Simulation summary

| Crystal | Space group | Case | Method | Remark | Atomic volume [Å^3/atom] | measured |
|---|---|---|---|---|---|---|
| YPd₅Al₄ | P4/mmm, no. 123 | +1.5% [100] uniaxial strain | DFT (PBEsol) | - | 15 | - |
| rhombohedral GdCr₃(BO₃)₄ | - | - | r2SCAN+U | - | 10 | - |
| FeSn2 | I4/mcm | - | r2SCAN+rVV10 | doubtful | 19 | volume = 18.92 Å³/atom (295 K, diffraction) |
| InBr | Fm-3m, no. 225 | - | r2SCAN meta-GGA | - | 36 | InBr (Cmcm): volume = 32.67 Å³/atom (diffraction) |
| BaCuSeF | P4/nmm, no. 129 | - | DFT (PBEsol) | - | 20 | - |
| Ag₃SO₄F | P-43m, no. 215 | at 8 GPa | r2SCAN meta-GGA | - | 13 | - |
| β-ZrPt | - | - | r2SCAN meta-GGA | - | 19 | volume = 18.13 Å³/atom (diffraction) |
| ordered In₀.₁₈₇₅Ga₀.₈₁₂₅ | Pmm2, no. 25 | - | r2SCAN meta-GGA | - | 20 | - |
| Y₂AuSi₃ | Fmmm, no. 69 | - | r2SCAN meta-GGA | - | 20 | - |
| LuAlO3 | Pnma | - | r2SCAN meta-GGA | - | 10 | - |
| Ag3B | P6322 | - | OFR2 | - | 15 | - |
| Hf₂ZrCN₂ | P3m1, no. 156 | - | OFR2 | - | 12 | - |
| Cs2AgMoCl6 | R-3m | - | r2SCAN+U+rVV10 | - | 28 | - |
| NiGe2 | Cmce | no spin | r2SCAN meta-GGA | - | 15 | - |
| MgNiO2 | P4/mmm | - | r2SCAN+U | - | 9 | - |
| MgZr₂Pd₂ | P4₂/mnm, no. 136 | - | r2SCAN meta-GGA | - | 19 | - |
| sillenite Bi₁₂TiO₂₀ | - | - | HSE06 hybrid DFT | - | 16 | volume = 16.09 Å³/atom (293 K, diffraction) |
| Sr₃Mg₂Zn₂ | Pbcm, no. 57 | - | r2SCAN meta-GGA | - | 31 | - |
| Cs₂OsO₂Br₄ | C2/m, no. 12 | - | BEEF-vdW | - | 35 | - |
| LaPdSb | P6₃mc, no. 186 | - | r2SCAN+rVV10 | - | 25 | - |
| LiBaB₃S₆ | Cc, no. 9 | - | r2SCAN meta-GGA | - | 23 | volume = 22.00 Å³/atom (diffraction) |
| Ti₃SnO₈ | Immm, no. 71 | - | r2SCAN meta-GGA | - | 11 | - |
| Ba₂Pd₂Sn | Fdd2, no. 43 | - | r2SCAN meta-GGA | - | 29 | - |
| LiZr₂Sn₃TaO₁₃ | P2₁, no. 4 | - | HSE06 hybrid DFT | - | 12 | - |
| Ca₈NiZn₂ | C2/m, no. 12 | - | r2SCAN meta-GGA | - | 34 | - |
| HfPdAs | P-62m, no. 189 | - | r2SCAN meta-GGA | - | 17 | - |
| TiSi₄C₅ | P3m1, no. 156 | - | DFT (PBEsol) | - | 11 | - |
| Tl₃In₂I₅ | C2/m, no. 12 | - | r2SCAN+rVV10 | - | 42 | - |
| ZrCo₆P₄ | P-6m2, no. 187 | under biaxial strain of +1.2% in the (10-10) plane | DFT (PBEsol) | - | 11 | - |
| CoPS | P2₁3, no. 198 | - | r2SCAN+rVV10 | - | 13 | - |
| Li₃O | P4/nmm, no. 129 | - | r2SCAN meta-GGA | - | 11 | - |
| PbSe₂ | I4/mcm, no. 140 | - | MACE-MPA-0 (machine-learned potential) | - | 27 | - |